First-principles data

| compound | space group | case | theory | remark | result | measured |
|---|---|---|---|---|---|---|
| B2 CoAl | Pm-3m | +1.5% biaxial strain in the (111) plane | PET-MAD-S 1.6 (machine-learned potential) | - | energy relative to the unstrained cell 6.192 meV/atom; mean in-plane stress, positive in tension 5.733 GPa | - |
| orthorhombic PrMg5Pt4 intermetallic | Amm2 | - | r2SCAN | - | density 8.92 g/cm³; energy above competing phases 132 meV/atom; states at Fermi level 0.39 per eV per atom | - |
| cubic Nb6NiPd intermetallic | Pm-3 | - | r2SCAN+rVV10 | - | mean absorption of a small sphere in water from 700 to 1350 nm 2.7 μm² per μm³; mean absorption of a small sphere in water from 400 to 700 nm 9.5 μm² per μm³ | - |
| rhombohedral Mg2PCl | R3m | - | PBE+D3(BJ) | - | density 1.958 g/cm³; mean distance to the nearest neighbour 2.451 Å; lattice constant a 4.218 Å; lattice constant c 18.99 Å; mean distance from the Cl site to its 3 nearest neighbours 2.612 Å | - |
| trigonal lithium scandium sulfide LiScS2 | P-3m1 | - | r2SCAN | - | shear modulus 37 GPa; Young's modulus 92 GPa | - |
| hexagonal palladium sulfide (PdS) | P6_3/mmc | - | PET-OMat-S (machine-learned potential) | - | lowest optical phonon at the zone centre (negative if imaginary) 90.61 cm⁻¹ | - |
| tetragonal Ta3Ru2Ti intermetallic | P4/mmm | - | PBEsol | - | bulk modulus 229 GPa | - |
| orthorhombic lithium tin selenide Li2SnSe3 | Imm2 | - | r2SCAN+rVV10 | - | formation energy -0.94 eV/atom | - |
| β-Sn | I41/amd | at 3 GPa | PBEsol | - | change in volume -4.641 % | - |
| hexagonal SrInSn intermetallic | P6_3mc | - | HSE06 | - | net magnetic moment 0.00 μB/atom | - |
| monoclinic terbium thulium niobium oxide Tb2TmNbO7 | Cm | - | PBE | 4f moments left out | net magnetic moment 0.00 μB/atom | - |
| hexagonal Zr2AsN | P6_3/mmc | - | PBEsol | - | resistivity at 300 K of a square wire 8 nm wide 45.1 μΩ cm | - |
| layered LiRhO2 | R-3m | - | r2SCAN+rVV10 | - | density 6.35 g/cm³; energy above competing phases -15 meV/atom; cohesive energy 4.74 eV/atom | - |
| trigonal Fe2Na2C2O7 | P-31c | - | r2SCAN | - | computed gap between filled and empty bands at the mesh's k-points, which can be wider than the band gap (0 if under 0.1 eV) 0.17 eV | - |
| hexagonal GeSiC2 | P-6m2 | strained +1.5% in shear between [11-20] and [0001] | r2SCAN+rVV10 | - | energy relative to the unstrained cell 0.084 meV/atom; shear stress 0.115 GPa | - |
| tetragonal hafnium copper antimonide Hf2CuSb3 | P-4m2 | - | r2SCAN+rVV10 | - | net magnetic moment 0.00 μB/atom | - |
| trigonal calcium lead iodide Ca2PbI6 | P-31m | - | r2SCAN+rVV10 | - | change of the mean refractive index with pressure 29.49 10⁻³ per GPa; largest stress-optic coefficient 40.24 per TPa; largest acousto-optic figure of merit for longitudinal sound 48.54 10⁻¹⁵ s³/kg; largest Brillouin figure n⁷p²/ρv 795 10⁻⁹ m² s/kg | - |
| LiOs2P2 | I4/mmm | - | r2SCAN | - | bulk modulus 168 GPa; shear modulus 72 GPa; Young's modulus 189 GPa | - |
| tetragonal cesium tetrachloropalladate(II) (Cs2PdCl4) | P4/mmm | - | PBE | - | volume 39.4 Å³/atom | volume = 36.76 Å³/atom (diffraction) |
| orthorhombic Fe2CeB5C | Imm2 | - | PBE | - | volume 8.8 Å³/atom | - |
| NaLi3F4 | Pm-3m | - | r2SCAN | - | static dielectric constant 19.4 | - |
| orthorhombic TaNiIr2 intermetallic | Cmcm | - | r2SCAN | - | net magnetic moment 0.00 μB/atom | - |
| vacancy-ordered double perovskite rubidium hexachlorostannate | Fm-3m | - | r2SCAN | - | computed band gap 3.06 eV | optical gap = 4.42 eV (powder, diffuse reflectance) |
| zinc-blende ZnO | - | +2.4% [110] uniaxial strain | rigid-ion Morse (force field) | - | volume 11.7 Å³/atom | unstrained ZnO (P63mc): volume = 11.90 Å³/atom (298 K, diffraction) |